DFT results

Formula	Symmetry	Case	Method	Remark	Calculated bandgap [eV]	lab value
orthorhombic CoCaH4	Cmcm	-	HSE	-	0.00	-
rutile tin dioxide	-	biaxially strained by -2.4% in the (100) plane	r2SCAN0	-	4.70	unstrained SnO2 (rutile, P42/mnm): band gap = 3.7 eV
triclinic C10H9BrN2O	P-1	-	optB88-vdW	-	3.02	-
cubic Zn2AgTi	Fm-3m	-	HSE	-	0.00	-
monoclinic GaPt3Fe	C2/c	-	r²SCAN	-	0.00	-
trigonal ZrHfCCl2	P3m1	-	HSE	-	0.00	-
(100)-oriented tetragonal RuRb2Cl4Br2 surface	I4/mmm	10.7 Å thin film	r²SCAN	-	0.25	-
rhombohedral AlSiSe	R-3m	same cell size and shape as AlSiS	HSE	-	1.49	-
monoclinic C10H8N2O2	C2/c	-	HSE	-	3.69	-
monoclinic Re2O3Cl7	P2_1/c	-	r2SCAN+rVV10	-	0.72	-
monoclinic Sn2In3Ba	C2/m	-	r²SCAN	-	0.00	-
trigonal ordered Na0.5Li0.5BeSb	P-3m1	-	HLE17	-	1.48	-
monoclinic HoIBr2	C2/m	-	HSE	4f levels left out	4.20	-
monoclinic SnCdCu2SeTe3	Cm	uniaxial strain ∥ [010]: +3%, transverse dimensions constant	HISS	-	0.97	-
scheelite-type barium tungstate	-	biaxially strained by -3% in the (001) plane	evGW0@r2SCAN	-	7.33	-
tetragonal barium indate	P4/mmm	same cell size and shape as Ba2Sc2O5	HSE	-	1.55	Ba2In2O5 (Ima2): optical gap = 2.94 eV (at an unstated temperature, by diffuse reflectance spectroscopy, on a polycrystal)
rhombohedral TaHf3Sc3N8	R-3m	-	HSE	-	0.00	-
tetragonal ordered Cd0.2Zn0.8O	I-4m2	-	HSE	-	1.90	-
BaHg2	Imma	-	BLYP	doubtful: it relaxed to a cell whose proportions differ from the given one's by over 8%	0.00	-
hexagonal Ti3S	P6_322	same cell size and shape as Zr3S	HSE	-	0.00	unstrained Ti3S (phase not stated): band gap = 0 eV (metallic, no gap)
orthorhombic PdCs2TeSe	Pmc2_1	-	GGA-PBEsol	-	1.02	-
orthorhombic AlPt4Sc2Si	Amm2	-	GGA-PBEsol	-	0.00	-
trigonal Pd2ZnSe3	P-3m1	-	HSE	-	0.00	-
orthorhombic ScY2SbO7	Imma	-	HSE	-	4.74	-
trigonal Er2SiBr2	P-3m1	-	r2SCAN+rVV10	4f levels left out	0.05	-
orthorhombic calcium hydride	-	-	HSE	-	4.06	-
monoclinic IrNi3Te8	C2/m	-	r2SCAN+rVV10	-	0.00	-
MnV5(PO4)6	P1	-	HSE	-	0.80	-
LaRh4B4	P42/n	-	r²SCAN	-	0.00	-
cubic Zn2AgZr	Fm-3m	-	N12-SX	-	0.00	-
O3-ScNaO2	-	-	HSE	-	5.84	-
tetragonal CuK5TeS2	P4/mmm	-	HSE	-	2.61	-